First-principles data

We ran r2SCAN meta-GGA on MnRuGe [P-62m] and found that its volume per atom is 14.4 Å^3/atom.

We ran GGA-PBEsol on Zn2OS [Pmmn] and found that its volume per atom is 13.4 Å^3/atom.

When Bi2CN2O2 [P-3m1] is calculated with GGA-PBEsol, the volume per atom is 15.5 Å^3/atom.

When PbTiO3 (P4mm) is measured, the volume is 12.63 Å³/atom (diffraction). We ran r2SCAN+rVV10 on PbTiO3 [R-3] and found that its volume per atom is 15.2 Å^3/atom.

When Zr3GaN [Cmcm] (-2% uniaxial deformation along [001]) is calculated with PET-OMAD-S (machine-learned potential), the volume per atom is 16.6 Å^3/atom.

When Hf2GeS4Se2 [Cm] (-1% uniaxial deformation along [010]) is calculated with vdW-DF, the volume per atom is 25.5 Å^3/atom.

We ran r2SCAN meta-GGA on CaSbS3 [Pnma] and found that its volume per atom is 22.0 Å^3/atom.

We ran r2SCAN meta-GGA on Ag3IrF8 [C2] and found that its volume per atom is 14.8 Å^3/atom.

We ran r2SCAN+rVV10 on Cs2CuMnSe4 [Fddd] and found that its volume per atom is 30.9 Å^3/atom.

We ran HSEsol on BiAl(BO3)2 [R-3] and found that its volume per atom is 10.0 Å^3/atom.

We ran r2SCAN meta-GGA on AuAgSn4 [Imma] and found that its volume per atom is 25.4 Å^3/atom.

When Zr3Sn (Pm-3n) is measured, the volume is 22.31 Å³/atom (diffraction). When Zr3Sn [Pm-3m] is calculated with HSE06 hybrid DFT, the volume per atom is 22.2 Å^3/atom.

When CsSbSe2 (P21/c) is measured, the volume is 35.65 Å³/atom (diffraction). We ran r2SCAN meta-GGA on CsSbSe2 [R3m] and found that its volume per atom is 32.9 Å^3/atom.

We ran GGA-PBEsol on Pt3Rh [Pm-3m] (at 6 GPa) and found that its volume per atom is 14.4 Å^3/atom.

When Rh4NiAu [P4/mmm] is calculated with GAM, the volume per atom is 14.5 Å^3/atom.

When Y6MgAl5 [Cmmm] is calculated with r2SCAN meta-GGA, the volume per atom is 23.9 Å^3/atom.